Calculated properties

r2SCAN+U predicts that AgMn(PO4)2 (C2/m) (remark: without LO-TO splitting) has a highest phonon wavenumber at q = 0 (without LO–TO splitting) of 1143 cm⁻¹. r²SCAN gives Ti₅Ni₆Al (No. 71) a fractional change in magnetic moment per fractional change in volume of 3.33 and a modulus of hydrostatic compression of 168 GPa. r²SCAN gives MnPd7Sb2Te2 (I4/mmm) an average QTAIM charge of Mn of 0.95 e, an average QTAIM charge of Pd of -0.31 e, an average QTAIM charge of Sb of 0.54 e and an average QTAIM charge of Te of 0.07 e. HSEsol predicts that antiperovskite Gd₃AlC (-2.4% (001) biaxial strain) has a frequency of the lowest Γ-point optical mode (negative values denote imaginary frequencies) of -149.4 cm⁻¹. r²SCAN predicts that Mg₃PdGa (No. 59) has a Drude plasma energy ħΩ_p of 6.06 eV, a Fermi velocity v_F (rms) of 9.00 ×10⁵ m/s, a resistivity–mean free path product (ρλ) of 12.7 ×10⁻¹⁶ Ω m², an ω_p,min of 5.72 eV, a maximum plasma frequency of 6.52 eV and a ρλ product along the best axis of 11.1 ×10⁻¹⁶ Ω m². r2SCAN+rVV10 predicts that a cubic YZn(110)/cubic Ca₃SnO(110) junction (remark: this method failed a lab check: work of separation) has a work of separation (WoS) of 1.35 J/m^2. PBEsol predicts that Rb2SnCd2Te4 (C2/m) has a computed smallest valence-to-conduction band gap at the same k-point of 1.178 eV. r²SCAN predicts that α-TeO2 (P41212) has a total magnetic moment per atom of 0.00 Bohr magnetons per atom. r²SCAN gives Mg₂Ag₇Zn₂ (No. 44) an absorptive part of the interband relative permittivity at 0.5 eV of 106, an absorptive part of the interband relative permittivity at 0.75 eV of 56, an absorptive part of the interband relative permittivity at 1 eV of 53, an absorptive part of the interband relative permittivity at 1.25 eV of 29, an absorptive part of the interband relative permittivity at 1.5 eV of 15 and an absorptive part of the interband relative permittivity at 2 eV of 6.2. r2SCAN+U gives the (001) face of MgV₄O₁₀ (No. 2) (terminated by a half layer of Mg, with O beneath) an occupied surface-state energy relative to the VBM of 0.50 eV and a mean of the two principal surface stresses (tension positive) of -1.6 N/m. r2SCAN+rVV10 predicts that C₅H₄O₂N₂ (No. 4) has a ⟨V_Bader⟩(C) of 8.0 Å3, a ⟨V_Bader⟩(H) of 4.5 Å3, a ⟨V_Bader⟩(O) of 16.7 Å3 and a ⟨V_Bader⟩(N) of 15.0 Å3. r2SCAN+rVV10 predicts that HgCdS2 (P-4m2) has an effective hole mass parallel to the ab plane of 0.78 mₑ and a hole effective mass along [001] of 0.78 mₑ. r2SCAN+rVV10 gives C₁₁H₁₂CuMoN₂O₉P₂ (No. 2) an energy above hull (E_hull) of 182 meV per atom, a cohesive energy per atom of 5.08 eV/atom and a mass density of 2.34 g/cm³. r2SCAN with HSE06 band edges predicts that GaP(001) with a HfSi₂ overlayer (remark: this method failed a lab check: a barrier's change between two contacts on one III–V crystal; this method failed a lab check: a barrier's change between two nitrides or other such compounds on Si or Ge) has an n-type SBH of 1.20 eV and a p-type SBH of 1.04 eV. r²SCAN predicts that Li₃InSb₂ (No. 72) has a d_NN(Li–Sb) of 2.83 angstrom and a d_NN(Li–In) of 2.89 angstrom. LDA predicts that Sb₂AsSe₂ (No. 12) has a computed energy separation between the highest filled and lowest empty states of 0.000 eV. r²SCAN predicts that Ti₄NbCN₄ (No. 160) has a shear modulus of 193 GPa and a Young's modulus of elasticity of 475 GPa. r²SCAN gives KNaZnO₂ (No. 15) a 1D u_rms(K) at 298 K of 0.157 angstrom, a 1D u_rms(Na) at 298 K of 0.116 angstrom, a 1D u_rms(Zn) at 298 K of 0.099 angstrom and a 1D u_rms(O) at 298 K of 0.114 angstrom. r²SCAN predicts that DyNiAl₂ (No. 63) has a Drude plasma energy ħΩ_p of 3.94 eV, a Fermi velocity v_F (rms) of 5.18 ×10⁵ m/s, a resistivity–mean free path product (ρλ) of 17.3 ×10⁻¹⁶ Ω m², an ω_p,min of 3.11 eV, a maximum plasma frequency of 4.76 eV and a ρλ product along the best axis of 12.0 ×10⁻¹⁶ Ω m². r2SCAN with HSE06 band edges gives InGaAs₂(001) with an Y₅Si₃ overlayer (remark: this method failed its lab check) an n-type SBH of -0.23 eV and a p-type SBH of 0.75 eV. r²SCAN gives ordered Mg₀.₁₂₅Zn₀.₈₇₅O (No. 8) (remark: signs depend on the cell's orientation) an ionic contribution to the electro-optic coefficient r11 of -0.03 pm/V, an ionic contribution to the electro-optic coefficient r21 of -0.36 pm/V, an ionic contribution to the electro-optic coefficient r31 of -0.36 pm/V, an ionic contribution to the electro-optic coefficient r62 of -0.07 pm/V, an ionic contribution to the electro-optic coefficient r53 of -0.08 pm/V and an ionic contribution to the electro-optic coefficient r42 of 0.12 pm/V. PBEsol predicts that LiTaTe₂ (No. 194) has an E_form of -0.58 eV/atom. r2SCAN+U+rVV10 predicts that CsRb₂CoCl₅ (No. 140) has a ⟨V_Bader⟩(Cs) of 37.3 Å3, a ⟨V_Bader⟩(Rb) of 26.9 Å3, a ⟨V_Bader⟩(Co) of 12.8 Å3 and a ⟨V_Bader⟩(Cl) of 33.9 Å3. r²SCAN gives magnesium tungstate (No. 15) a computed minimum vertical band gap in the presence of SOC of 4.16 eV. When MgWO4 (wolframite, monoclinic, P2/c) is measured, the band gap is 4.06 eV. r²SCAN predicts that Ni₃Ga₇ (No. 229) has a mass density of 7.55 g/cm³, a formation energy with respect to competing phases of 30 meV per atom, a cohesive energy per atom of 3.68 eV/atom and a density of states at the Fermi energy of 0.21 per eV per atom. HSE06 gives CeMn2GeN (Cmcm) a computed band-gap energy of 0.00 eV. r²SCAN predicts that ordered Cs₀.₅K₀.₅AgO₂ (No. 5) (-1% (001) biaxial strain) has a frequency of the lowest Γ-point optical mode (negative values denote imaginary frequencies) of 55.95 cm⁻¹, a mean electronic dielectric constant ε_∞ of 3.716 and a zero-frequency electronic refractive index (directional average) of 1.928. r2SCAN+rVV10 gives EuMn2Sb2 (P-3m1) a V_zz at the Eu nucleus of -0.51 ×10²¹ V/m², an EFG asymmetry parameter η at the Eu site of 0.00, an abs(C_Q) for Eu of 11.1 MHz, a highest Eu NQR frequency of 3.34 MHz, a V_zz at the Mn nucleus of -1.34 ×10²¹ V/m² and an EFG asymmetry parameter η at the Mn site of 0.00. r²SCAN gives alpha-strontium cyanamide an electron Fröhlich coupling constant of 2.82, a polaron binding energy E_pol (electron) of 137 meV, an electron polaron effective mass of 1.2 mₑ, an α_h of 4.63, a hole polaron binding energy of 229 meV and an average longitudinal optical (LO) phonon energy of 47 meV. PBEsol predicts that Zr6AgIn (Pm-3) has a bulk modulus K of 110 GPa. r2SCAN+rVV10 gives C30H22N2 (P-1) an energy above hull (E_hull) of 187 meV per atom, a cohesive energy per atom of 5.38 eV/atom and a mass density of 1.38 g/cm³. HSE06 gives the point defect Ti_W in amorphous W₂₅O₇₅ (⟨…⟩ over sites) (remark: this method failed its lab check; a learned potential made the glass) a trap level E_t − E_v (0/−1) of 2.21 eV, a trap depth E_c − E_t (0/−1) of 1.56 eV, a trap level E_t − E_v (−1/−2) of 1.19 eV, a trap depth E_c − E_t (−1/−2) of 2.58 eV, a trap level E_t − E_v (0/−2) of 1.70 eV and a trap depth E_c − E_t (0/−2) of 2.07 eV.